{"formula": "orthorhombic CuGeO3", "sg": "Pmma", "measured": "CuGeO3 (dehydrated dioptase type, R-3): band gap = 3.47 eV (powder, 300 K, UV-VIS reflectance)", "xc": "HSE06", "theoretical Eg^dir [eV]": 3.95}